Simulation summary

Na2TiO3 in C2/m
functional: r2SCAN
mass density: 3.60 g/cm^3
energy relative to competing phases: 6 meV atom⁻¹
cohesive energy: 5.22 eV/atom
experimental value: Na2TiO3 (phase not stated): density 3.19 g/cm³

melilite Sr₂CoSi₂O₇
functional: r²SCAN+U
mass density: 4.01 g/cm^3
energy relative to competing phases: -17 meV atom⁻¹

rhombohedral LaGaO3 in R-3c, temperature: 300
functional: PET-MAD, anharmonic (SCPH), on a structure that the potential relaxed and DFT didn't
minimum static SCPH frequency in the supercell at 300 K with a machine-learning interatomic potential: 36 cm^-1
lowest static phonon frequency among unit-cell-doubling modes at 300 K from SCPH using a machine-learning interatomic potential: 56 cm^-1
σ^A(300 K) from SCPH using an ML potential: 0.23
vibrational free energy at 300 K from SCPH with a machine-learned potential: 23.5 meV atom⁻¹
temperature above which the structure is dynamically stable by SCPH with a machine-learning interatomic potential: 80 K

zirconium titanium telluride (ZrTiTe) in P4/nmm, #129
functional: r²SCAN+D4
mass density: 6.28 g/cm^3
N(E_F): 0.48 per eV per atom

RuMo in R-3m, on the lattice of RuNi
functional: r2SCAN
average DOS within approximately ±0.2 eV of the Fermi level: 0.817 states/eV per atom
Fermi velocity averaged over the Fermi surface: 7.150 10⁵ m/s
direction-averaged Drude plasma frequency: 10.76 eV
in-plane Drude plasma frequency: 11.42 eV
Drude plasma energy ħω_p along the c axis: 9.294 eV
direction-averaged resistivity scaling figure of merit (ρ_0λ): 3.815 10⁻¹⁶ Ω m²

Al₄O₂(BO₄)(BO₃) in Cmc2₁, #36
functional: HSE06
calculated band-gap energy: 7.19 eV

rock-salt LaAs in Fm-3m, -2% biaxial strain in the (001) plane
functional: PBEsol
frequency of the lowest Γ-point optical mode (negative values denote imaginary frequencies): 112.3 cm^-1

fcc Ir, -1.5% biaxial strain parallel to (001)
functional: PET-MAD-S 1.6 (machine-learned potential)
cell volume per atom: 14.0 A^3/atom
experimental value: unstrained Ir (Fm-3m): volume 14.15 Å³/atom (diffraction)

sodium sulfide (Na₂S) in P6̄2m, #189, compare: structure
functional: LDA against the same structure
total energy in the local density approximation minus that of the lower structure in the attempt's report: 32 meV atom⁻¹

V2NiGa in Ama2
functional: r2SCAN
largest local moment: 1.07 Bohr magnetons
spontaneous magnetization: 0.00 T
magnitude of the spin polarisation of the Fermi-level density of states: 0.0 %
ferromagnetic stabilization energy relative to the lowest competing magnetic order: -33 meV per magnetic atom

Zn₂SSe(101̄0) surface in P6₃mc, #186, 3.4 Å slab
functional: HSEsol
calculated band-gap energy: 3.30 eV

PdCu3N in Pm-3m
functional: r2SCAN
mass density: 9.10 g/cm^3
energy relative to competing phases: 131 meV atom⁻¹
cohesive energy: 4.07 eV/atom
N(E_F): 0.06 per eV per atom